MgV2O4 [C2/c] by r2SCAN+U (remark: without LO-TO splitting) -> highest zone-center phonon frequency 684 cm-1
Mg₂Hg₄Se₅Te [P3m1] by DFT-PBEsol (remark: without LO-TO splitting) -> highest zone-center phonon frequency 279 cm-1
Pb₂CrF₇ [P2₁/c] by r2SCAN+U (remark: without LO-TO splitting) -> highest zone-center phonon frequency 562 cm-1
LiSiNO [R3m] by DFT-PBEsol (remark: without LO-TO splitting) -> highest zone-center phonon frequency 1020 cm-1
Ba₃AlS₄Cl [Pnma] by r2SCAN+rVV10 (remark: without LO-TO splitting) -> highest zone-center phonon frequency 504 cm-1
NaMgBiO₄ [I-4], pressure: 20 GPa by optB88-vdW (remark: without LO-TO splitting) -> highest zone-center phonon frequency 621 cm-1
ordered Sn₀.₁₂₅Ge₀.₁₂₅Si₀.₇₅ [P3m1] by PET-MAD-S 1.6 (machine-learned potential) (remark: without LO-TO splitting) -> highest zone-center phonon frequency 486 cm-1
nchwaningite (Mn₂SiO₃(OH)₂·H₂O) by r2SCAN+U+rVV10 (remark: without LO-TO splitting) -> highest zone-center phonon frequency 3718 cm-1
TaAs [I4₁md], applied [001]–[110] shear of +4.5% by DFT (LDA) (remark: without LO-TO splitting) -> highest zone-center phonon frequency 269 cm-1; vs experiment: TaAs (I41md): highest zone-centre phonon 261 cm⁻¹ (at room temperature, by polarised Raman scattering, on a single crystal)
CaTiB₄ [P6/mmm] by DFT-HSE06 (remark: without LO-TO splitting) -> highest zone-center phonon frequency 837 cm-1
In8SnPb [C2/m], -2.4% biaxial strain in the (010) plane, other dimensions held by DFT-PBEsol (remark: without LO-TO splitting) -> highest zone-center phonon frequency 127 cm-1
ScInS2 [R-3m] by DFT-PBEsol (remark: without LO-TO splitting) -> highest zone-center phonon frequency 316 cm-1
TaRu₅ [Cmmm] by DFT-r2SCAN (remark: without LO-TO splitting) -> highest zone-center phonon frequency 242 cm-1
BiSbAlS₄Br [Cm], -2.4% isotropic strain within the (001) plane by r2SCAN+D3(BJ) (remark: without LO-TO splitting) -> highest zone-center phonon frequency 359 cm-1
Ti5Ir4Al [P4/mmm] by DFT-PBEsol (remark: without LO-TO splitting) -> highest zone-center phonon frequency 339 cm-1
BeSnPAs [I2₁2₁2₁] by DFT-r2SCAN (remark: without LO-TO splitting) -> highest zone-center phonon frequency 542 cm-1
Al₂NP [R3m], pressure: 2.5 GPa by DFT-r2SCAN (remark: without LO-TO splitting) -> highest zone-center phonon frequency 675 cm-1
ordered Cd₀.₅Hg₀.₂₅Zn₀.₂₅Se₀.₇₅S₀.₂₅ [Pmm2], +2.4% equibiaxial strain in (001), other strain components zero by DFT-PBEsol (remark: without LO-TO splitting) -> highest zone-center phonon frequency 249 cm-1
Ga₅N₂As₂Sb [R3m] by DFT-PBEsol (remark: doubtful: differences from other cells or methods may come from unequal k-meshes, smearings or other settings; without LO-TO splitting) -> highest zone-center phonon frequency 594 cm-1
Na2C2O4 [P21/c] by DFT-r2SCAN (remark: without LO-TO splitting) -> highest zone-center phonon frequency 1658 cm-1; vs experiment: highest zone-centre phonon 1643 cm⁻¹ (Raman microprobe)
Ga₇PAs₆ [I-4m2], using the Ga₇PSb₆ cell parameters by DFT-PBEsol (remark: without LO-TO splitting) -> highest zone-center phonon frequency 279 cm-1
spinel Ni₃S₄ by DFT-r2SCAN (remark: without LO-TO splitting) -> highest zone-center phonon frequency 407 cm-1; vs experiment: highest zone-centre phonon 375 cm⁻¹ (Raman)
NbPt₃ [Pm-3m], +1% isotropic strain within the (001) plane by DFT-PBEsol (remark: without LO-TO splitting) -> highest zone-center phonon frequency 168 cm-1
RuCoNi₂Al₄ [Amm2] by PET-OMat-S (machine-learned potential) (remark: without LO-TO splitting) -> highest zone-center phonon frequency 421 cm-1
KAlGeO4 [I-4], on the lattice of KAlSiO4 by r2SCAN+D3(BJ)-ATM (remark: without LO-TO splitting) -> highest zone-center phonon frequency 943 cm-1
ordered Si₀.₅Ge₀.₁₂₅Sn₀.₃₇₅ [Cmm2], +4.5% equibiaxial strain in (001), other strain components zero by PET-MAD-S 1.6 (machine-learned potential) (remark: without LO-TO splitting) -> highest zone-center phonon frequency 375 cm-1
Te₂Se [P6₃mc], pressure: 1.5 GPa by BEEF-vdW (remark: without LO-TO splitting) -> highest zone-center phonon frequency 194 cm-1
HfSnSi₂O₈ [I-4m2] by SevenNet-l3i5+D3(BJ) (machine-learned potential) (remark: without LO-TO splitting) -> highest zone-center phonon frequency 989 cm-1
B11 TiAu [P4/nmm], applied [110]–[001] shear of +1.12% by DFT-PBEsol (remark: without LO-TO splitting) -> highest zone-center phonon frequency 290 cm-1
PtGaCrO₆ [P4₂nm] by DFT-r2SCAN (remark: without LO-TO splitting) -> highest zone-center phonon frequency 755 cm-1
CoPt2Pd5 [I4/mmm] by EAM (force field) (remark: without LO-TO splitting) -> highest zone-center phonon frequency 223 cm-1
NbRuRhPt [Pmmm] by DFT-PBEsol (remark: without LO-TO splitting) -> highest zone-center phonon frequency 212 cm-1